Computed values

PBEsol+DMFT run on V2Ta2Si4SbP3 (I4mm, tetragonal) finished: electronic heat capacity coefficient γ = 9.50 mJ/(mol K²)
PBEsol+DMFT run on InCu2BiCo2 (P3m1, trigonal) finished: electronic heat capacity coefficient γ = 20.988 mJ/(mol K²)
PBEsol+DMFT run on Ni4Co4N (I4/mmm, tetragonal), +3.6% strain along the [001] axis, no transverse cell relaxation finished: electronic heat capacity coefficient γ = 150.93 mJ/(mol K²)
PBEsol+DMFT run on CuNb2CS2 (P3m1, trigonal) finished: electronic heat capacity coefficient γ = 3.984 mJ/(mol K²)
PBEsol+DMFT run on gamma-MoC (P-6m2, hexagonal), biaxial ε_∥ = +2%, (10-10) plane finished: electronic heat capacity coefficient γ = 1.064 mJ/(mol K²) [observed: unstrained MoC (phase not stated): Sommerfeld coefficient = 4.4 mJ/(mol K²) (nearly stoichiometric, composition closest to 1:1)]
PBEsol+DMFT run on PtCo2Ti (P4/mmm, tetragonal) finished: electronic heat capacity coefficient γ = 11.016 mJ/(mol K²)
PBEsol+DMFT run on Ru5Ni6Co (Immm) finished: electronic heat capacity coefficient γ = 56.98 mJ/(mol K²)
PBEsol+DMFT run on NiCuTi4 (P4/mmm, tetragonal) finished: electronic heat capacity coefficient γ = 11.742 mJ/(mol K²)
PBEsol+DMFT run on VHf2Te6 (C2/m, monoclinic), 2D sheet, 1L finished: electronic heat capacity coefficient γ = 66.231 mJ/(mol K²)
PBEsol+DMFT run on Al2Cu4Co (R-3m, rhombohedral) finished: electronic heat capacity coefficient γ = 10.752 mJ/(mol K²)
PBEsol+DMFT run on NbTiPb2O6 (P4/mmm, tetragonal) finished: electronic heat capacity coefficient γ = 7.79 mJ/(mol K²)
PBEsol+DMFT run on WC-type MoP, sheared by +2.25% between the [11-20] and [1-100] axes finished: electronic heat capacity coefficient γ = 2.008 mJ/(mol K²) [observed: MoP (P-6m2): Sommerfeld coefficient = 2.38 mJ/(mol K²) (from the heat capacity, on a single crystal)]